Hf3 O8 Sn1 in P1, #1 by DFT (PBEsol) → PBEsol orientation-averaged coefficient of linear thermal expansion α at 300 K in the full quasiharmonic approximation 5.3 ppm/°C, PBEsol share of the thermal expansion from γ > 0 modes offset by γ < 0 modes at 300 K 1 %, lowest linear CTE in any direction at 300 K (PBEsol) 0.1 ppm/°C, CLTE along the direction of greatest expansion (PBEsol, 300 K) 12.6 ppm/°C [expt.: Hf3 O8 Sn1 (alloy, Pbcn): linear thermal expansion coefficient 4 10⁻⁶/K (303 to 1073 K, approximate mean over 30 to 800 degC)]